Lu2ThS4 in P2/m
functional: HSE
theoretical E_gap: 0.00 eV

MgTe in F-43m
functional: HSE06@PBE
theoretical E_gap: 3.23 eV
experiment: band gap 3.5 eV (quoted in the Experimental column of Table 1)

NaLuW2O8 in P2
functional: DD-r2SCANH with spin-orbit coupling
theoretical E_gap: 5.78 eV

Ba2ZnS3 in Pnma
functional: r2SCANh
theoretical E_gap: 2.95 eV
experiment: band gap 3.18 eV (powder, optical absorption spectrum)

GeSb2S4 in R3m, external pressure of 6 GPa
functional: HSE
remark: doubtful: the gap is so narrow that the bands may be crossed or inverted
theoretical E_gap: 0.13 eV

zincblende GaP in F-43m, (001)-plane biaxial strain: -0.8%
functional: HSE06@PBE
theoretical E_gap: 2.16 eV
experiment: unstrained GaP (zincblende, F-43m): band gap 2.25 eV (indirect)

wurtzite AlN in P63mc
functional: GGA-PBE
theoretical E_gap: 4.18 eV
experiment: band gap 6.0 eV (hexagonal)

PbPd2O6 in P-31m
functional: an optimally tuned hybrid with spin-orbit coupling
theoretical E_gap: 1.86 eV

LiTlZnSe2 in P3m1
functional: HSE
theoretical E_gap: 1.52 eV

cubic perovskite KTaO3
functional: HSE
theoretical E_gap: 3.59 eV
experiment: band gap 3.5 eV (powder, diffuse reflectance)

KNaO in Fddd
functional: r2SCANh
theoretical E_gap: 3.06 eV

hexagonal LaCl3 in P63/m
functional: an optimally tuned hybrid with spin-orbit coupling
theoretical E_gap: 7.25 eV
experiment: band gap 7.0 eV

Mg4HgO5 in P3m1
functional: r²SCAN
theoretical E_gap: 1.89 eV

GaAlN2 in I-42d
functional: GGA-PBEsol
theoretical E_gap: 2.85 eV

CaBeI4 in Pmn21
functional: HSE
theoretical E_gap: 4.29 eV

AuCuSn2 in P-6m2, ε_[1-100] = -2%, uniaxial
functional: GGA-PBEsol
theoretical E_gap: 0.00 eV

InGa3Se3S in P3m1, external pressure of 4.5 GPa
functional: LDA
theoretical E_gap: 0.55 eV

Ca6AsP2I3 in C2/m
functional: GGA-PBEsol
theoretical E_gap: 1.44 eV

Mg3SbN in Pm-3m
functional: HSE
theoretical E_gap: 1.41 eV
experiment: Mg3SbN (Pm-3m): smallest direct gap 1.3 eV (film, 295 K, optical absorption onset)

SrHgO2 in R-3m
functional: DD-r2SCANH with spin-orbit coupling
theoretical E_gap: 5.15 eV

BiSb3Te3 in R3m
functional: r2SCAN+rVV10
theoretical E_gap: 0.00 eV

GeSb2Te4 in R3m
functional: rev-vdW-DF2
theoretical E_gap: 0.22 eV

Cu4TiS4 in I-42m
functional: DD-r2SCANH with spin-orbit coupling
theoretical E_gap: 2.26 eV

rocksalt BaTe, (001)-plane biaxial strain: -1%
functional: WC
theoretical E_gap: 1.32 eV